Computed values

- Ba2LuMoO6 (Immm): r²SCAN+U maximum local magnetic moment 0.54 μB, magnetization 0.00 T, energy change from FM to the most stable non-FM ordering -3 meV per magnetic atom
- Hf2N2ClBr (R3m), sheet, 2 layers: MACE-MPA-0+D3(BJ) (machine-learned potential) cleavage energy Ecl 0.30 J m-2
- rhombohedral La2Co7: DFT (r2SCAN) crystallographic density Dx 8.25 g/cc, cohesive energy per atom 4.49 eV/atom, DOS(EF) 0.897 per eV per atom
- rutile palladium dioxide: DFT (r2SCAN) DOS near EF (about ±0.2 eV) 0.629 states/eV per atom
- Ga2AlNAs2 (I-4m2): DFT (r2SCAN) volume 18.4 Å³/atom
- CsNaPdP2 (C2/m): hybrid DFT (HSE06) computed direct band gap 1.85 eV
- rock-salt PbTe (Fm-3m), at 2 GPa: PET-OMAD-S (machine-learned potential) longitudinal wave velocity of the polycrystalline aggregate 3.053 km/s, isotropic aggregate VS 1.566 km/s, elastic-constant Debye temperature TD 164.4 K; vs measured: PbTe (NaCl type, Fm-3m) at ambient pressure: transverse speed of sound 1600 m/s; PbTe (rock-salt, Fm-3m) at ambient pressure: longitudinal speed of sound 2910 m/s (ultrasonic); PbTe (rocksalt, Fm-3m) at ambient pressure: Debye temperature 168 K (single crystal, calorimetric, thermal relaxation calorimetry)
- zirconia (ZrO2) (P4/n): r²SCAN+rVV10 volume 10.9 Å³/atom; vs measured: ZrO2 (P21/c): volume 11.73 Å³/atom (298 K, diffraction)
- CdAsP (P4122): hybrid DFT (HSE06) computed energy gap 1.16 eV
- silver orthovanadate (Ag3VO4) (Pmn21): at 0 K, r²SCAN largest clamped electro-optic coefficient 3.48 pm/V, n³r^S in the optimum orientation 44.2 pm/V, maximum clamped EO figure of merit n³r/εr (εr in the field direction) 4.24 pm/V
- potassium ferrate(V) (K3FeO4) (Pnma), double counting: following, kelvin: 600: PBEsol+DMFT at 600 K magnetic-ion share of the DMFT DOS at the gap edge where that share is smaller (0 if gapless or if a wide band sets the gap) 0.0 %
- Sc2Ga4YAlN8 (I-4m2): PET-MAD-S 1.6 (machine-learned potential) Voigt–Reuss–Hill shear modulus 62.00 GPa, VRH Young's modulus 164.7 GPa, maximum zone-centre phonon frequency ω_max of the modelled cell 703.0 1/cm, energy of mixing ΔE_mix (reference states: ScGa2AlN4 and ScGa2YN4, both in space group P-42m) 33.59 meV atom⁻¹
- MoBi2 (I4/mcm): DFT (r2SCAN) crystallographic density Dx 12.01 g/cc, decomposition energy ΔEd (compound minus competing phases) 429 meV atom⁻¹, cohesive energy per atom 2.97 eV/atom, DOS(EF) 0.72 per eV per atom
- hexagonal GST124: r²SCAN+D4 with independent particles and r²SCAN+D4's gap independent-particle electronic dielectric constant 44.38, spread of the absorption onset energy E_onset between polarisations 0.07 eV
- Li2BaCu (P-6m2): DFT (r2SCAN) maximum local magnetic moment 0.14 μB, magnetization 0.01 T, magnitude of the spin polarization at the Fermi level 19 %, energy change from FM to the most stable non-FM ordering 265 meV per magnetic atom
- Li2BiSeBr3 (P3m1): r²SCAN+D4 volume 28.0 Å³/atom
- calcium chloride (CaCl2) (Fm-3m): revPBE+D3 Voigt–Reuss–Hill shear modulus 13.79 GPa, VRH Young's modulus 37.20 GPa, elastic stiffness constant C11 93.66 GPa, elastic stiffness constant C12 14.71 GPa, elastic stiffness constant C44 5.55 GPa
- TmAg4Al (R3m): DFT (r2SCAN) crystallographic density Dx 9.42 g/cc, decomposition energy ΔEd (compound minus competing phases) -6 meV atom⁻¹, DOS(EF) 0.11 per eV per atom
- AlB2-type vanadium diboride: DFT (r2SCAN) electrical resistivity at 300 K 8.0 μΩ·cm; vs measured: resistivity 13 μΩ cm (295 K, handbook value)
- BaAu2TiS4 (I222): DFT (r2SCAN) volume 25.2 Å³/atom
- LiLaMg2 (Cmcm): DFT (r2SCAN) magnetic moment per atom 0.00 μB per atom
- CaCdHf2O6 (Pmn21): DFT (r2SCAN) crystallographic density Dx 8.00 g/cc, decomposition energy ΔEd (compound minus competing phases) 11 meV atom⁻¹, cohesive energy per atom 6.50 eV/atom
- Li3Al2(PO4)3 (C2): an optimally tuned hybrid computed energy gap 9.24 eV
- gamma titanium aluminide: DFT (r2SCAN) elastic-constant Debye temperature TD 589.8 K